Calculated properties

| Formula | Space group | Functional | Estimated Stokes shift of the Ce³⁺ emission [eV] | Estimated bandwidth of each component of the Ce³⁺ emission doublet at room temperature [meV] |
|---|---|---|---|---|
| Ba3SbBO3 | P63/mmc | an estimate of Ce³⁺'s light (r2SCAN+U ΔSCF and a learned potential's force constants) | 0.12 | 135 |
| cubic Cs2RbLuH6 | Fm-3m, no. 225 | an estimate of Ce³⁺'s light (PBEsol ΔSCF and a learned potential's force constants) | 0.24 | 318 |
| Ba5(PO4)3Cl | P63/m | an estimate of Ce³⁺'s light (r2SCAN+U ΔSCF and a learned potential's force constants) | 0.29 | 212 |
| γ-Y2Si2O7 | - | an estimate of Ce³⁺'s light (PBEsol ΔSCF and a learned potential's force constants) | 0.24 | 202 |